Simulation summary

W3CAs in #63 / HSE06 (remark: without LO-TO splitting) / ω_max(Γ) 816 1/cm
SrCaPb2O6 in Pmc21 / PBEsol (remark: without LO-TO splitting) / ω_max(Γ) 576 1/cm
ZnTe in #181, +0.75% uniaxial strain along [0001] / WC (remark: without LO-TO splitting) / ω_max(Γ) 200 1/cm [lab value: unstrained ZnTe (zinc blende, F-43m): highest zone-centre phonon 177 cm⁻¹ (single crystal, 300 K, off-resonance Raman)]
Fe2MnCrZr2 in #63 / r2SCAN (remark: doubtful; without LO-TO splitting) / ω_max(Γ) 317 1/cm